Within HSE06 with spin–orbit coupling, electrons in SrGeOSe2 (P212121) is found to have a 900 K Seebeck coefficient when doped to 1e+18 carriers per cubic centimeter of -507 uV/K, a 900 K Seebeck coefficient when doped to 1e+19 carriers per cubic centimeter of -312 uV/K, a 900 K Seebeck coefficient when doped to 1e+20 carriers per cubic centimeter of -147 uV/K and a 900 K Seebeck coefficient when doped to 1e+21 carriers per cubic centimeter of -82 uV/K.
In$_2$Y$_9$La (P4/mmm, no. 123) was studied in DFT-r2SCAN, where its PDOS(E$_F$) of lanthanum 5d orbitals per eV per atom of La equals 0.65, its PDOS(E$_F$) of lanthanum 4f orbitals per eV per atom of La equals 0.086, its PDOS(E$_F$) of yttrium 4d orbitals per eV per atom of Y equals 0.77, its PDOS(E$_F$) of indium 5s orbitals per eV per atom of In equals 0.009 and its PDOS(E$_F$) of indium 5p orbitals per eV per atom of In equals 0.23.
ordered Hf$_{0.5}$Ti$_{0.5}$O$_2$ (I4$_1$md, no. 109) was studied in DFT-r2SCAN, where its pressure derivative of the band gap equals 10.5 meV/GPa, its theoretical derivative of the band gap with respect to ln V equals -2.32 eV, its theoretical volume deformation potential of the minimum direct band gap equals -2.63 eV and its hydrostatic bulk modulus equals 222 GPa. Experiment gives Hf0.5Ti0.5O2 (columbite-type (alpha-PbO2), disordered cations, Pbcn) a bulk modulus of 147 GPa (ceramic, 300 K, high-pressure x-ray diffraction).
BaNi3Cu2 (P6/mmm) was studied in DFT-r2SCAN, where its stiffness matrix element C$_{11}$ equals 145 GPa, its stiffness matrix element C$_{12}$ equals 73.9 GPa, its stiffness matrix element C$_{13}$ equals 79.9 GPa, its stiffness matrix element C$_{33}$ equals 190 GPa and its stiffness matrix element C$_{44}$ equals 51.4 GPa.
Within DFT (LDA), L12 Rh$_3$Ta ([001] axis strained by +2.4%, remaining dimensions unchanged) is found to have a lowest ω$_{opt}$(Γ) (< 0 if imaginary) of 116.5 cm^-1.
Sr vacancy in tetragonal SrTiO3 (I4/mcm) was studied in DFT-HSE06 (remark: sensitive to the host's soft mode; the perfect host can distort, which the reference lacks; shallow levels aren't counted), where its min. stable charge state equals -2 e.
Within DFT-PBEsol, Ca$_3$AsBrCl$_2$ (P4/mmm, no. 123) (in the unit cell of Ca$_3$SbBrCl$_2$) is found to have a lowest ω$_{opt}$(Γ) (< 0 if imaginary) of 38.64 cm^-1, a mean clamped-ion dielectric constant of 4.656, a directionally averaged long-wavelength refractive index of 2.158 and an optical birefringence (extraordinary minus ordinary) of -0.058.
Within DFT-PBEsol, Cu$_4$PdPt$_4$ (I4/mmm, no. 139) is found to have an elastic tensor component C$_{33}$ of 288.6 GPa, an elastic tensor component C$_{44}$ of 96.80 GPa, a Hill-averaged Poisson ratio of 0.355, a speed of sound (longitudinal, polycrystalline) of 4.515 km/s, a shear sound speed (polycrystalline) of 2.141 km/s and a Θ$_D$ (elastic) of 301.2 K.
GaMn$_4$C$_2$ (Cmcm, no. 63) was studied in DFT-r2SCAN, where its mean Bader effective charge Q$_B$ of Mn equals 0.82 e, its mean Bader effective charge Q$_B$ of Ga equals -0.46 e and its mean Bader effective charge Q$_B$ of C equals -1.41 e.
Mo$_8$Sc$_{15}$YO$_{48}$ (Fmm2, no. 42) was studied in r²SCANh, where its magnetic moment per atom equals 0.00 Bohr magnetons per atom.
Bi$_2$CuSe$_4$O$_{12}$ (P2$_1$/c, no. 14) was studied in DFT-r2SCAN, where its electron effective mass equals 8.30 m_0.
Within DFT-r2SCAN, GdCu2O4 (I41/a) is found to have an energy above the convex hull of 0.0 meV atom⁻¹, a cohesion energy of 5.17 eV per atom and a volumetric mass density of 7.43 g cm⁻³.
K2MnF5·H2O (P21/m) was studied in r²SCAN+U, where its energy separation to the next valence band of the same spin equals 1.48 eV.
Within DFT-r2SCAN, MnMg$_3$H$_7$ (10-10) (P6$_3$/mmc, no. 194) (Mg$_2$H$_3$ termination above 4 H, from the bulk band edges) is found to have a surface ionization potential (IP) of 3.58 eV.
Within r²SCAN with HSE06 band edges, the hydrogen interstitial in VCa$_3$N$_3$ (Cmcm, no. 63) is found to have a ZPL of the conduction-band-to-defect transition (initial charge state +1) of 0.95 eV and a relaxation energy for electron capture in charge state +1 of 0.54 eV.
Sn$_4$PdIr$_3$La$_2$ (P-4m2, no. 115) was studied in DFT-r2SCAN, where its L* equals 73, its CIELAB a* (+ red, − green) equals 0.00, its CIELAB b* equals 4 and its C*$_{ab}$ equals 4.